DFT results

We ran DFT-PBE on the (110) surface of LaPt4In [F-43m] and found that its E_surf is 1.11 J/m^2. When zinc blende aluminum arsenide [F-43m] (-1.6% uniaxial deformation along [001]) is calculated with PBE+D3 (remark: without LO-TO splitting), the maximum zone-center phonon frequency (no LO-TO splitting) is 354 cm-1. When unstrained AlAs (zinc blende, F-43m) is measured, the highest zone-centre phonon is 363 cm⁻¹ (Raman). We ran optB86b-vdW on tetragonal strontium hydride fluoride (SrHF) [P4/nmm] and found that its net magnetization is 0.00 μB per atom. We ran DFT-r2SCAN on cubic Sn4Co4Pa3Th [P-43m] and found that its mass density is 10.43 g/cm3, its E_compound − E_competing phases is 12 meV atom⁻¹, its cohesive energy per atom is 5.14 eV atom⁻¹ and its electronic DOS g(EF) is 0.74 per eV per atom. We ran PBEsol+D3(BJ) on cubic barium fluoride (under 7.5 GPa) (remark: doubtful) and found that its hole conductivity effective mass (directional harmonic mean) is 2.847 mₑ. We ran DFT-r2SCAN on AuIn2 [Fm-3m] and found that its EPC constant λ is 0.410 and its 300 K electron mean free path is 15.04 nm. When hcp yttrium is calculated with DFT-PBE, the minimum optical phonon frequency ω_min at the Γ point (imaginary modes negative) is 87.78 cm-1. We ran MACE-MPA-0 (machine-learned potential) on tetragonal TaZrGe2 [P4/mmm] and found that its minimum optical phonon frequency ω_min at the Γ point (imaginary modes negative) is 58.80 cm-1. When tetragonal iridium diboride (IrB2) [I4/mmm] is calculated with r2SCAN+rVV10, the V/N is 9.3 Å³ per atom. When Rb2ZnTe2 [Pmmn] is calculated with r2SCAN+rVV10 (remark: without LO-TO splitting), the maximum zone-center phonon frequency (no LO-TO splitting) is 233 cm-1. We ran DFT-PBEsol on rock-salt ScSb [Fm-3m] and found that its electrical resistivity at 300 K is 15.3 μΩ cm. When ZrTiC2 [P4/mmm] is calculated with WC, the calculated bandgap is 0.00 eV. We ran DFT-PBEsol on α-tungsten and found that its electrical resistivity at 300 K is 5.2 μΩ cm. As measured, it has a resistivity of 5.5 μΩ cm (body-centered cubic). We ran DFT-r2SCAN on hexagonal SnTlSr [P6_3mc] and found that its electrical resistivity due to phonon scattering at 300 K along the least resistive direction is 36.16 μΩ cm, its ratio of the resistivity along the least conductive direction to that along the most conductive is 3.11, its ρph(77 K) from Ziman's formula with r2SCAN is 15.76 μΩ cm, its temperature coefficient of resistivity (TCR) due to electron-phonon scattering at 300 K, calculated with r2SCAN is 0.337 % per K, its Drude mean free time of electrons at 300 K from the r2SCAN functional is 6.1 fs and its plasma energy ħω_p (r2SCAN) is 3.48 eV. We ran DFT-r2SCAN on CaFe2Se4 [I422] and found that its calculated bandgap is 1.00 eV. When monoclinic Ti3GeO8 [Cm] (-3% (100) biaxial strain) is calculated with GFN1-xTB (tight binding) (remark: doubtful), the hole conductivity effective mass (directional harmonic mean) is 4.614 mₑ. We ran HSEsol on monoclinic ZnLi2SiSe4 [P2_1/c] and found that its E_f is -0.95 eV atom⁻¹. We ran DFT-r2SCAN on orthorhombic AlPtCa [Pnma] (spin-unpolarized) and found that its mass density is 7.29 g/cm3, its cohesive energy per atom is 4.82 eV atom⁻¹ and its electronic DOS g(EF) is 0.42 per eV per atom. When rhombohedral SnN3 [R-3m] is calculated with PET-OMAD-S (machine-learned potential), the V/N is 10.7 Å³ per atom. When ZnGa5Se6 [P-3m1] is calculated with r2SCAN+D4, the V/N is 24.5 Å³ per atom. When the (010) surface of Cs2KRbS6 [Cm] (11.4 Å film) is calculated with HSE06@PBE, the calculated Eg (direct) is 2.534 eV. We ran DFT-PBE on CaYAs [Pnma] and found that its maximum magnetic moment on an individual atom is 0.51 μB, its saturation magnetization is 0.28 T, its abs(P(EF)) is 44 % and its energy by which FM order is favored over the best competing order is 33 meV per magnetic atom. When the (103) facet of tetragonal CuPtPd [I4mm] is calculated with DFT-r2SCAN, the E_surf is 1.63 J/m^2. We ran DFT-r2SCAN on orthorhombic Ru3MoRb2As4 [C222] and found that its modulus of rigidity is 15 GPa and its E is 39 GPa.